Computed values

| compound | symmetry | system | method | remark | computed energy gap [eV] | experimental value |
|---|---|---|---|---|---|---|
| niobium diarsenide | C2/m, no. 12 | under biaxial strain of -2% in the (100) plane | HSE06 | - | 0.00 | unstrained NbAs2 (C2/m): band gap = 0 eV (a metal, no gap) |
| Al2GaIn3N6 | P3m1, no. 156 | (0001) in-plane biaxial strain of +2.4%, no out-of-plane cell relaxation | DD-r²SCANH | - | 1.88 | - |
| Ni4Rh5 | I4/mmm, no. 139 | - | HSE06 | - | 0.00 | - |
| Cl6PdZn | P-31c, no. 163 | - | HSE06 | - | 2.66 | - |
| Ga4HgSSb4 | R3m, no. 160 | with the lattice vectors of HgIn4Sb4S | PBEsol | - | 0.00 | - |
| scheelite-type calcium molybdenum oxide | - | under biaxial strain of -1% in the (001) plane | HSE06@PBE | - | 5.22 | unstrained CaMoO4 (tetragonal scheelite, I41/a): band gap = 3.79 eV (powder, UV-vis diffuse reflectance) |
| Ga2Nd2O7Sr | Cmcm, no. 63 | - | r2SCAN | 4f levels left out | 4.50 | - |
| ordered Cd0.5Zn0.5Te | P-4m2, no. 115 | - | HSE06 | - | 1.82 | - |